The electron affinity of the sodium (Na) atom is 0.55 eV.

The electron affinity of magnesium (Mg) is not positive, as its atom forms no stable anion.

In the gas phase, aluminum (Al) has an electron affinity of 0.43 eV as a free atom.

What is the electron affinity of silicon (Si)? It is 1.39 eV.

The electron affinity of phosphorus (P) is 0.75 eV.

What is the electron affinity of sulfur (S)? It is 2.08 eV.